* EuO$_{5}$SiTi (C2/c, monoclinic): DFT-r2SCAN hole effective mass at 7° from the a* axis 9.3 m₀
* Gd2HfO5 (Cmcm): DFT-r2SCAN band gap pressure coefficient 5.0 meV/GPa, computed band gap volume deformation potential -0.74 eV, computed hydrostatic deformation potential of the lowest direct gap (dE/d ln V) -1.20 eV, normalized volume derivative of the magnetic moment, (V/M)(dM/dV) 0.02, bulk modulus under hydrostatic loading 148 GPa
* Ni$_{2}$O$_{3}$ (Ia$\bar{3}$, cubic): r²SCAN+U electric field gradient (EFG) V$_{zz}$ at oxygen nuclei 4.60 ×10²¹ V/m², EFG asymmetry (O) 0.66, magnitude of the O quadrupole coupling constant 2.85 MHz, O NQR frequency ν$_{NQR}$ (highest line) 0.796 MHz
* Cu$_{2}$RuSc$_{2}$ (I4/mmm, tetragonal): DFT-r2SCAN interband imaginary permittivity ε″ at 0.5 eV 43, interband imaginary permittivity ε″ at 0.75 eV 42, interband imaginary permittivity ε″ at 1 eV 35, interband imaginary permittivity ε″ at 1.25 eV 15, interband imaginary permittivity ε″ at 1.5 eV 17, interband imaginary permittivity ε″ at 2 eV 18
* Ho$_{2}$Ni$_{2}$Sn (P4/mbm, tetragonal): DFT-r2SCAN E$_{form}$ -0.61 eV atom⁻¹
* MnPd7Bi2As2 (I4/mmm): DFT-r2SCAN E$_{form}$ -0.33 eV atom⁻¹
* O$_{2}$Si (I$\bar{4}$3m, cubic): DFT-r2SCAN V/N 18.8 Å³/atom [experimental value: O2Si (P3121): volume = 12.58 Å³/atom (diffraction)]
* Ag$_{2}$FeMn$_{2}$O$_{12}$P$_{3}$ (C2, monoclinic): r²SCAN+U shifted to the HSE06 gap n(0) 1.91, electronic dielectric constant 3.66, optical constant n at 589 nm 2.03, long-wavelength refractive-index anisotropy 0.056, Δn at 589 nm 0.207, direct optical absorption onset E$_{onset}$ at 1 μm⁻¹ 1.94 eV